Zn4Te3O (space group P-43m) was studied in DFT-LDA, where its volume per atom equals 22.2 A^3/atom.
t-ZrO2 (pressurized to 2.5 GPa) was studied in DFT (PBE), where its volume per atom equals 11.4 A^3/atom. In experiments on ZrO2 (P42/nmc) at ambient pressure, the volume is 11.16 Å³/atom (diffraction).
Within r2SCAN meta-GGA, Ag7O8 (space group Fm-3m) is found to have a volume per atom of 16.0 A^3/atom.
Within DFT (PBE), NaCrS2 (space group R3m) is found to have a volume per atom of 18.1 A^3/atom. Experimentally, NaCrS2 (R-3m) has a volume of 17.77 Å³/atom (300 K, diffraction).
Within DFT (PBEsol), MgIrSn (space group F-43m) is found to have a volume per atom of 20.1 A^3/atom.
LiSr3LaFeO8 (space group Amm2) was studied in r2SCAN+U, where its volume per atom equals 13.1 A^3/atom.
UOSe (space group P4/nmm) was studied in r2SCAN meta-GGA, where its volume per atom equals 18.0 A^3/atom. Experiment gives it a volume of 17.48 Å³/atom (113 K, diffraction).
TiOF2 (space group R-3) was studied in r2SCAN meta-GGA, where its volume per atom equals 17.5 A^3/atom.
Within DFT (PBE), Rh5B4 (space group P63/mmc) is found to have a volume per atom of 10.9 A^3/atom. As measured, Rh5B4 (P63/mmc) has a volume of 10.72 Å³/atom (diffraction).
Cs3AgTe2 (space group Cmcm) was studied in r2SCAN meta-GGA, where its volume per atom equals 46.8 A^3/atom.
Within r2SCAN meta-GGA, Zr5Al3 (space group I4/mmm) is found to have a volume per atom of 20.1 A^3/atom.
Within r2SCAN meta-GGA, TlAgF6 (space group R-3) is found to have a volume per atom of 14.4 A^3/atom.
Within DFT-LDA, TaSi2C3 (space group I-4m2) is found to have a volume per atom of 11.4 A^3/atom.
Within r2SCAN meta-GGA, Y4MgRh6Ge6 (space group Im-3m) is found to have a volume per atom of 18.0 A^3/atom.
Within DFT (PBE), TiRh3 (space group Pm-3m) is found to have a volume per atom of 14.3 A^3/atom. In the lab, it shows a volume of 13.96 Å³/atom (diffraction).
Within r2SCAN+rVV10, RbAgO2 (space group Cmcm) is found to have a volume per atom of 20.2 A^3/atom.
Within r2SCAN meta-GGA, HfMo2Al (space group Fm-3m) is found to have a volume per atom of 16.7 A^3/atom.
AlCu (space group R-3m) was studied in EAM (force field) (remark: doubtful: it relaxed to a cell whose proportions differ from the given one's by over 8%), where its volume per atom equals 14.4 A^3/atom. In experiments on AlCu (C2/m), the volume is 14.03 Å³/atom (diffraction).
Within r2SCAN+rVV10, LiThSb2 (space group P4/nmm) is found to have a volume per atom of 25.6 A^3/atom.
Within r2SCAN meta-GGA, BeInGaSe4 (space group I-4) is found to have a volume per atom of 24.1 A^3/atom.
Within MEAM (force field), hexagonal diamond Si is found to have a volume per atom of 20.1 A^3/atom. As measured, Si (Fd-3m) has a volume of 20.02 Å³/atom (298 K, diffraction).
Within DFT (PBE), Na2ClF (space group P4/mmm) is found to have a volume per atom of 18.7 A^3/atom.
Within DFT (PBEsol), rock-salt PbSe (space group Fm-3m) is found to have a volume per atom of 28.4 A^3/atom. In experiments on it, the volume is 28.45 Å³/atom (120 K, diffraction).
Nb2ZrC3 (space group P-3m1) was studied in rev-vdW-DF2, where its volume per atom equals 11.9 A^3/atom.